{"formula": "AgCaCl3", "sg": "#167", "case": "temperature: 300", "xc": "self-consistent phonons (a learned potential corrected by PBEsol, on DFT's structure as the potential relaxed it when warm)", "SCPH phonon entropy at 300 K using a machine-learned potential corrected to PBEsol [J/(mol K)]": 213.0}
{"formula": "LiBaBr3", "sg": "Cmcm", "case": "temperature: 300", "xc": "self-consistent phonons (a learned potential corrected by PBEsol, on DFT's structure as the potential relaxed it when warm)", "SCPH phonon entropy at 300 K using a machine-learned potential corrected to PBEsol [J/(mol K)]": 221.5, "dynamical stabilization temperature (SCPH, PBEsol-corrected potential) [K]": 0.0}
{"formula": "sodium azide (NaN3)", "sg": "#194", "case": "temperature: 300", "xc": "self-consistent phonons (a learned potential corrected by PBEsol, on DFT's structure as the potential relaxed it when warm)", "SCPH phonon entropy at 300 K using a machine-learned potential corrected to PBEsol [J/(mol K)]": 92.4, "expt.": "NaN3 (R-3m): standard entropy = 96.9 J/(mol K) (298.15 K)"}
{"formula": "Ti4MgC2S", "sg": "#187", "case": "temperature: 300", "xc": "self-consistent phonons (a learned potential corrected by PBEsol, on DFT's structure as the potential relaxed it when warm)", "SCPH phonon entropy at 300 K using a machine-learned potential corrected to PBEsol [J/(mol K)]": 144.8, "dynamical stabilization temperature (SCPH, PBEsol-corrected potential) [K]": 0.0}
{"formula": "lead bromide (PbBr2)", "sg": "#58", "case": "temperature: 300", "xc": "self-consistent phonons (a learned potential corrected by PBEsol, on DFT's structure as the potential relaxed it when warm)", "SCPH phonon entropy at 300 K using a machine-learned potential corrected to PBEsol [J/(mol K)]": 167.1, "dynamical stabilization temperature (SCPH, PBEsol-corrected potential) [K]": 0.0, "expt.": "PbBr2 (Pnma): standard entropy = 161.5 J/(mol K) (298.15 K, evaluated compilation)"}
{"formula": "thorium oxyselenide (ThOSe)", "sg": "#129", "case": "temperature: 300", "xc": "self-consistent phonons (a learned potential corrected by PBEsol, on DFT's structure as the potential relaxed it when warm)", "SCPH phonon entropy at 300 K using a machine-learned potential corrected to PBEsol [J/(mol K)]": 90.6, "dynamical stabilization temperature (SCPH, PBEsol-corrected potential) [K]": 0.0, "expt.": "standard entropy = 93.5 J/(mol K) (PbFCl type, 298.15 K, calorimetry)"}